Simulation summary

1. CaFe2O12Ti4Zn (Immm), double counting: following, bands: pbesol, kelvin: 600, wavelength: 633: PBEsol+DMFT at 600 K with no U on the anions, paramagnetic, at long wavelengths DMFT refractive index n in the long-wavelength limit 2.788
2. Na2MoO3(SeO3) (P213): DFT (r2SCAN) conduction-band Fröhlich electron–phonon coupling constant 11.2, αh 17.4, effective LO phonon energy ħω_LO 50 meV
3. BaBiAuTe3 (P21/m): r2SCAN+rVV10 barium 5p occupation number per atom 6.0, barycentre of the filled part of the Ba 5p band referenced to the valence band edge Ev -13.81 eV, bismuth 6s occupation number per atom 2.0, barycentre of the filled part of the Bi 6s band referenced to the valence band edge Ev -11.18 eV, bismuth 6p occupation number per atom 2.5, gold 5d occupation number per atom 9.8
4. CsCuO (Cmcm): r2SCAN + spin-orbit coupling (remark: The undoped crystal's own electrons and holes change the coefficient by 10 μV/K or more up to 10¹⁸ per cm³ at 900 K, and the second set's often at heavier doping and lower temperature too. Those values hang on the gap, and on giving electrons and holes the same relaxation time. r2SCAN usually makes a gap too narrow. HSE06 gives these bands a gap of 2.20 eV) intrinsic conductivity normalised by the relaxation time τ at 600 K 7.7e-05 ×10¹⁸ per Ω m s, intrinsic conductivity normalised by the relaxation time τ at 900 K 0.0077 ×10¹⁸ per Ω m s
5. Ba2Bi2O5 (P21/c), at 300 K: DFT (r2SCAN) phonon frequency below which 50% of the heat is carried 37 cm^-1, phonon frequency below which 90% of the heat is carried 281 cm^-1
6. Si0.43Y0.26Zr0.24B0.07O1.835 glass: r2SCAN+rVV10 (remark: a learned potential made the glass) k_min(300 K) in the Cahill-Pohl model 1.0 W m⁻¹ K⁻¹, high-temperature minimum thermal conductivity (Cahill model) 1.2 W m⁻¹ K⁻¹, longitudinal acoustic (LA) sound velocity vLA 5.62 km s⁻¹, transverse acoustic velocity 3.03 km s⁻¹
7. GaAs(100) covered by NiGa: r2SCAN with HSE06 band edges (remark: this method failed a lab check: a barrier's change between two contacts on one III–V crystal; this method failed a lab check: a barrier's change between two nitrides or other such compounds on Si or Ge) n-type SBH 0.67 eV, p-type SBH 0.56 eV
8. Cd2MgSb2 (P-3m1): r2SCAN+rVV10 shear modulus μ 17 GPa, Young's modulus (Y) 46 GPa
9. AlGa6Sc5 (Immm): DFT (r2SCAN) aluminum 3p occupation number per atom 1.9, occupied Al 3p band center relative to the Fermi level -3.87 eV
10. Ga2O3(20-3) surface (C2/m): DFT (r2SCAN) (remark: perhaps lowered by a distortion) surface formation energy 0.65 J m⁻²
11. O4RhSr2 (I4/mmm): DFT (r2SCAN) Δa/a0 in percent at a ΔV/V0 of 1% 0.31, percent change in lattice parameter c per 1% change in volume 0.38
12. Fe2Pd7Pt3 (C2/m): DFT (r2SCAN) compression modulus 206 GPa
13. Ca2Se3Y (Immm): r2SCAN+rVV10 Y–Se nearest-neighbor distance 2.89 Å, Ca–Se nearest-neighbor distance 2.91 Å
14. GeMnOTe (P2_1/m): r2SCAN and HSE06 (remark: has imaginary modes) ε_inf 9.39, refr. index 3.06, refractive index anisotropy (Δn) 0.414, R (below Eg) 0.258, αe 13.5 Å³ per formula unit, highest longitudinal-optic (LO) polar mode frequency 585 cm^-1
15. GaMnPt6 (P4/mmm): DFT (r2SCAN) Pt–Ga nearest-neighbor distance 2.76 Å, dNN(Pt–Pt) 2.76 Å, Mn–Pt nearest-neighbor distance 2.77 Å
16. CuNiSe4 (C2/m): DFT (r2SCAN) ε1 at 633 nm -16, imaginary part of the dielectric constant at a wavelength of 633 nm 20
17. BaCaF7Mn (P2_1/c): r2SCAN+U electron effective mass me* along the b direction 22 mₑ
18. film of cubic ErSb(100) on orthorhombic As2O5(100): r2SCAN+rVV10 with HSE06 band edges (remark: this method failed a lab check: a barrier's change between two metals on one substrate; 4f levels left out) n-type SBH 0.0343 eV, p-type SBH 3.75 eV
19. Ag2Pt5Zn (I4/mmm): DFT (r2SCAN) shear modulus μ 56.1 GPa, Young's modulus (Y) 154 GPa, lateral contraction ratio ν 0.37, density ρ 16.9 g cm⁻³, hydrostatic bulk modulus 195 GPa, AU 0.67
20. Ruddlesden–Popper O7Sr3V2 (I4/mmm), V 2p3/2: r2SCAN+U binding energy EB (E_VBM = 0) 515.74 eV
21. HgNb6S8 (P-3): DFT (r2SCAN) density ρ 6.11 g cm⁻³, energy above the lowest-energy combination of other phases 15 meV per atom, energy of cohesion 5.36 eV atom⁻¹, electronic DOS g(EF) 0.51 per eV per atom
22. trigonal BaSi2 (P-3m1): MS1 V/N 25.7 A^3/atom [lab value: volume 25.20 Å³/atom (diffraction)]
23. ordered Sc0.125Ga0.5Al0.375N (Cm), neutral point defect O(i), 32-atom cell, from the pure elements: r2SCAN+D3(BJ) formation energy E_f 0.32 eV
24. AlNbNi2 (P4/mmm): DFT (PBEsol) (remark: without LO-TO splitting) highest phonon wavenumber at q = 0 (without LO–TO splitting) 329 cm^-1